Computed values

We ran r²SCAN on Ti4SnC2As in P-6m2, No. 187 and found that its permittivity at 633 nm (ε1) is 2.2 and its permittivity at 633 nm (ε2) is 15.
We ran r²SCAN on HfZr2B6 in P6/mmm, No. 191 and found that its interband ε2 (0.5 eV) is 18, its interband ε2 (0.75 eV) is 24, its interband ε2 (1 eV) is 27, its interband ε2 (1.25 eV) is 27, its interband ε2 (1.5 eV) is 27 and its interband ε2 (2 eV) is 21.
When AgCr(PO4)2 in P-1, No. 2 (at 300 K) is calculated with r²SCAN+U, the cubic forces at classical thermal displacements percent of harmonic is 15, the four phonon percent of heat carrying phonons scattering is 10 and the tunnelling percent of conductivity is 5.
We ran r²SCAN on SrAuSi3 in I4mm, No. 107 and found that its formation energy is -0.38 eV/atom.
We ran TM on CdBiSbF8 in Cm, No. 8 (on the lattice of MgBiSbF8) and found that its calculated smallest direct gap is 4.459 eV.
We ran PBEsol on zinc-blende CdSe in F-43m, No. 216 and found that its volume is 28.2 Å³/atom. In experiments on CdSe (P63mc), the volume is 28.05 Å³/atom (diffraction).
When Sc4Mg3Al in R-3m is calculated with r²SCAN, the interband ε2 (0.5 eV) is 30, the interband ε2 (0.75 eV) is 22, the interband ε2 (1 eV) is 19, the interband ε2 (1.25 eV) is 26, the interband ε2 (1.5 eV) is 27 and the interband ε2 (2 eV) is 18.
When ErCoIn5 in P4/mmm, No. 123 is calculated with r²SCAN, the colour CIELAB (L*) is 84, the colour CIELAB (a*) is -4, the colour CIELAB (b*) is 2 and the colour CIELAB (C*) is 5.
We ran r²SCAN on Mo3RuB3 in Cmcm and found that its states at the Fermi level is 0.54 per eV per atom.
We ran r²SCAN+rVV10 on Ba2Sn2Bi in Cmmm, No. 65 and found that its mean interband ε2 from 800 to 2500 nm is 17.
When Na2Ba9Ni4O18 in P321 is calculated with r²SCAN, the shear modulus is 47 GPa and the Young's modulus is 121 GPa.
When TlIn2GaSe4 in I222, No. 23 is calculated with r²SCAN shifted to the HSE06 gap+SOC, the refractive index at long wavelengths is 3.10, the electronic permittivity is 9.62, the refractive index at 589 nm is 3.72, the birefringence at long wavelengths is 0.221, the birefringence at 589 nm is 0.051 and the onset of direct absorption at 1 per μm is 1.71 eV.
When the Eu_Bi defect in Sr2Bi2O2S3 in C2/m, No. 12 is calculated with r²SCAN with HSE06 band edges, the transition level above valence band (0/-1) is 1.10 eV, the transition level below conduction band (0/-1) is 0.98 eV, the transition level above valence band (-1/-2) is 1.99 eV and the transition level below conduction band (-1/-2) is 0.08 eV.
When the O_i defect in trirutile MgTa2O6 is calculated with r²SCAN with HSE06 band edges (remark: further charges may be stable), the zero phonon line (hole capture at charge -1) is 2.55 eV and the classical barrier to nonradiative capture (hole capture at charge -1) is 0.02 eV.
We ran r²SCAN+U on Mn2Fe3Cr(PO4)6 in P1 and found that its effective density of valence states at 300 K is 1.2e+20 per cm³, its distance to the next valence band of its spin is 0.16 eV and its distance to the valence top of the other spin is 0.56 eV.
We ran r²SCAN+rVV10 on Ti3Cu3Sb4 in P4/mmm and found that its magnetic moment is 0.00 μB/atom.
When VPd5Al in P4/mmm, No. 123 is calculated with r²SCAN, the largest spin moment within a sphere is 1.66 μB.
We ran HSE06+D3 on antifluorite Be2C and found that its calculated least direct gap is 5.25 eV.
We ran r²SCAN on Li7N2Cl in R-3m, No. 166 and found that its r2SCAN gap without the coupling is 1.95 eV.
We ran r²SCAN on Bi2AmO4Br in P4/mmm and found that its electrons per atom (filled shells, Am 5f) is 6.2, its band centre from the Fermi level (filled shells, Am 5f) is -0.54 eV, its electrons per atom (filled shells, O 2p) is 4.9, its band centre from the Fermi level (filled shells, O 2p) is -4.12 eV, its electrons per atom (filled shells, Br 4p) is 5.5 and its band centre from the Fermi level (filled shells, Br 4p) is -3.43 eV.
We ran r²SCAN on TbRh3Be2 in P6/mmm, No. 191 (remark: 4f moments left out) and found that its magnetic moment is 0.00 μB/atom.
When the (111) surface of YS2 in P4/nmm is calculated with r²SCAN+rVV10, the work function is 4.82 eV.
We ran PBEsol+DMFT on the Be_Co defect in CoPt3 in Pm-3m, No. 221 (1 in 8) and found that its largest lasting moment of a d shell in the paramagnet is 1.748 μB and its largest instantaneous moment of a d shell is 1.952 μB.
We ran r²SCAN on VCrAlC in R3m, No. 160 and found that its plasma frequency is 2.19 eV, its rms Fermi velocity is 1.94 ×10⁵ m/s, its resistivity times mean free path is 22.1 ×10⁻¹⁶ Ω m², its lowest plasma frequency is 1.50 eV, its highest plasma frequency is 2.46 eV and its resistivity times mean free path along best axis is 18.6 ×10⁻¹⁶ Ω m².
We ran r²SCAN on the TaVCo4 (100) surface in F-43m, No. 216 and found that its surface energy is 2.83 J/m2.
When LiAcPt2Si2 in P-3m1, No. 164 is calculated with r²SCAN, the mean Bader charge (Li) is 0.85 e, the mean Bader charge (Ac) is 1.71 e, the mean Bader charge (Pt) is -1.60 e and the mean Bader charge (Si) is 0.32 e.
We ran r²SCAN on ScTiPt2 in P21/m, No. 11 and found that its calculated band gap is 0.00 eV.
We ran r²SCAN+U on NiAlCrO4 in P41, No. 76 and found that its mean on site force constant (Ni) is 197 N/m, its mean on site force constant (Al) is 315 N/m, its mean on site force constant (Cr) is 408 N/m and its mean on site force constant (O) is 257 N/m.
We ran r²SCAN on Sr2BeGe2O7 in P-421m, No. 113 and found that its mean Bader basin volume (Sr) is 16.8 Å³, its mean Bader basin volume (Be) is 1.4 Å³, its mean Bader basin volume (Ge) is 8.1 Å³ and its mean Bader basin volume (O) is 15.6 Å³.
We ran r²SCAN on Fr2PdO2 in Immm, No. 71 and found that its field gradient Vzz (Fr) is -18.1 ×10²¹ V/m², its field gradient's asymmetry (Fr) is 0.06, its field gradient Vzz (O) is -9.48 ×10²¹ V/m², its field gradient's asymmetry (O) is 0.79, its quadrupole coupling size (O) is 5.87 MHz and its highest NQR line (O) is 1.61 MHz.
When La3O4I in P4/mmm is calculated with PBEsol (remark: without LO-TO splitting), the highest zone-center phonon is 508 cm-1.
We ran r²SCAN on Rh12GaB6 in Im-3, No. 204 and found that its mean Bader charge (Rh) is -0.12 e, its mean Bader charge (Ga) is 0.52 e and its mean Bader charge (B) is 0.16 e.